DFT results

Q: What does GW (G0W0@PBE) give for half-Heusler TiCoSb in F-43m?
A: The theoretical energy gap is 1.44 eV.

Q: What does HSE06@PBE give for CaAl2Si2-type BaCd2As2?
A: The theoretical energy gap is 0.91 eV.
In the lab, BaCd2As2 (P-3m1) shows a band gap of 0.73 eV (powder, photoluminescence).